Simulation summary

Sc2O3 (P-3m1) | LDA | calculated min. direct gap 3.898 eV; vs lab value: Sc2O3 (Ia-3): optical gap 5.65 eV (polycrystal, Tauc analysis of the UV absorption edge)
Sn3GeSi6 (R3m) | HISS | calculated min. direct gap 0.747 eV